Calculated properties

| Formula | Space group | experimental value | Method | Remark | Result |
|---|---|---|---|---|---|
| triclinic Co3OF5 | #2 | - | r2SCAN+U | - | calculated direct gap Eg^dir 1.50 eV |
| orthorhombic Mg2TeO5 | #63 | - | r2SCAN meta-GGA | - | calculated direct gap Eg^dir 3.03 eV |
| orthorhombic V2O2IBr | #25 | - | HSE06 hybrid DFT | - | calculated direct gap Eg^dir 1.75 eV; calculated band gap including spin-orbit coupling 1.59 eV |
| triclinic C11H9ClN2 | #2 | - | r2SCAN+rVV10 | - | calculated direct gap Eg^dir 3.04 eV |
| bixbyite In2O3 | - | band gap = 2.61 eV | rev-vdW-DF2 | - | calculated direct gap Eg^dir 0.99 eV |
| xenotime YPO4 | - | optical gap = 8.55 eV (powder, 7 K, exciton peak in VUV luminescence excitation spectrum) | r2SCANh | - | calculated direct gap Eg^dir 7.78 eV |
| SrZnUO5 | C2/c | - | HSE06 hybrid DFT | - | calculated direct gap Eg^dir 3.70 eV; calculated band gap including spin-orbit coupling 3.39 eV; calculated lowest direct bandgap including spin-orbit interaction 3.39 eV |
| LiV2I6 | C2 | - | r2SCAN+U+rVV10 | - | calculated direct gap Eg^dir 0.31 eV; calculated band gap including spin-orbit coupling 0.29 eV |
| monoclinic KSb5S8 | #7 | optical gap = 1.82 eV (crystalline) | r2SCAN+rVV10 | - | calculated direct gap Eg^dir 1.79 eV; calculated band gap including spin-orbit coupling 1.70 eV |
| Ag2ZrTi2S6 | P-31m | - | HSE06 hybrid DFT | - | calculated direct gap Eg^dir 0.95 eV |
| tetragonal calcium oxide (CaO2) | #139 | - | HSE06 hybrid DFT | - | calculated direct gap Eg^dir 5.05 eV |
| orthorhombic calcium aluminum oxide (Ca5Al6O14) | #36 | - | GW (G₀W₀@r2SCAN) | - | calculated direct gap Eg^dir 7.22 eV; Z_VBM 0.79; spectral weight of the quasiparticle peak at the CBM 0.86 |
| triclinic barium bismuth oxide (Ba2BiO4) | #1 | - | GW (G₀W₀@HSE06) | - | calculated direct gap Eg^dir 1.57 eV; Z_VBM 0.76; spectral weight of the quasiparticle peak at the CBM 0.75; calculated band gap including spin-orbit coupling 0.87 eV; calculated lowest direct bandgap including spin-orbit interaction 1.55 eV |
| monoclinic NaPr2(SO4)2F3 | #15 | - | HSE06 hybrid DFT | 4f levels left out | calculated direct gap Eg^dir 8.24 eV |
| cubic rubidium potassium holmium fluoride (Rb2KHoF6) | #225 | - | HSE06 hybrid DFT | 4f levels left out | calculated direct gap Eg^dir 8.25 eV |
| orthorhombic Ga5As2PS3 | #25 | - | HSE06 hybrid DFT | - | calculated direct gap Eg^dir 2.06 eV; calculated band gap including spin-orbit coupling 2.05 eV |
| tetragonal Cd2SnGeP4 | #82 | - | HSE06 hybrid DFT | - | calculated direct gap Eg^dir 1.40 eV; calculated band gap including spin-orbit coupling 1.39 eV; calculated lowest direct bandgap including spin-orbit interaction 1.39 eV |
| tetragonal cadmium zinc sulfide (CdZnS2) | #115 | - | HSE06 hybrid DFT | - | calculated direct gap Eg^dir 2.54 eV; calculated band gap including spin-orbit coupling 2.52 eV |
| tetragonal barium aluminum telluride (BaAl2Te4) | #125 | - | HSE06 hybrid DFT | - | calculated direct gap Eg^dir 2.33 eV |
| AgMnInTe3 | Cm | - | HSE06 hybrid DFT | - | calculated direct gap Eg^dir 1.36 eV; calculated band gap including spin-orbit coupling 1.29 eV |
| monoclinic protactinium sulfide (PaS3) | #11 | - | HSE06 hybrid DFT | - | calculated direct gap Eg^dir 1.90 eV; calculated band gap including spin-orbit coupling 1.78 eV; calculated lowest direct bandgap including spin-orbit interaction 1.82 eV |
| monoclinic magnesium vanadium oxide (MgV2O4) | #15 | - | HSE06 hybrid DFT | - | calculated direct gap Eg^dir 2.78 eV |
| tetragonal silver copper aluminum sulfide (AgCuAl2S4) | #82 | - | HSE06 hybrid DFT | - | calculated direct gap Eg^dir 3.04 eV |
| triclinic C11H10Cu2I2N2S | #2 | - | HSE06 hybrid DFT | - | calculated direct gap Eg^dir 2.79 eV; calculated band gap including spin-orbit coupling 2.71 eV; calculated lowest direct bandgap including spin-orbit interaction 2.73 eV |